Simulation summary

crystal; space group; case; theory; average volume per atom [Å³/atom]; observed
CaSb2; P2_1/m; -; r²SCAN+rVV10; 29; -
Pt2BaK2Te4; Immm; -; r²SCAN+rVV10; 32; -
TaWSi4; P4/mmm; -; RPBE; 14; -
SrCs2Ge4; R3; -; HSE06; 34; -
HgH2; P4_2/mnm; -; PBEsol; 15; -
C2NCl5; Cc; -; r²SCAN+D4; 25; -
CeLa2As3; P-3m1; -; HSE06; 29; -
TiMg2S4; Cmmm; -; r2SCAN; 19; -
NiMo3; Pm-3m; -; PBE; 14; -
Zn17Lu2; R-3m; -; r2SCAN; 15; volume 15.85 Å³/atom (diffraction)
ZrLi2N2; P-3m1; biaxial ε∥ = -0.8%, (0001) plane; PBEsol; 10; -
HgCdSe2; P-4m2; -; PET-OMAD-S (machine-learned potential); 28; -
InPt2U2; P4/mbm; -; r2SCAN; 23; -
TaAs2; I4/mmm; -; r2SCAN; 17; -
double perovskite NbAlSr2O6; -; -; r²SCAN+rVV10; 12; -
LiHF2; I-4m2; -; HSE06; 11; -